Computed values

monoclinic Li₄Ba₃Si₂N₆ (space group C2/m) | an estimate of Ce³⁺'s light (r2SCAN+U ΔSCF and a learned potential's force constants, scaled to measurement) | est. Ce(III) 5d-to-4f transition energy in emission: 1.83 eV
rhombohedral LaY(BO₃)₂ (space group R3̄) | an estimate of Ce³⁺'s light (PBEsol ΔSCF and a learned potential's force constants, scaled to measurement) | est. Ce(III) 5d-to-4f transition energy in emission: 3.63 eV
orthorhombic SrLu₂O₄ (strontium lutetium oxide) (space group Pnma), site: Sr | an estimate of Ce³⁺'s light (PBEsol ΔSCF and a learned potential's force constants, scaled to measurement) | est. Ce(III) 5d-to-4f transition energy in emission: 2.63 eV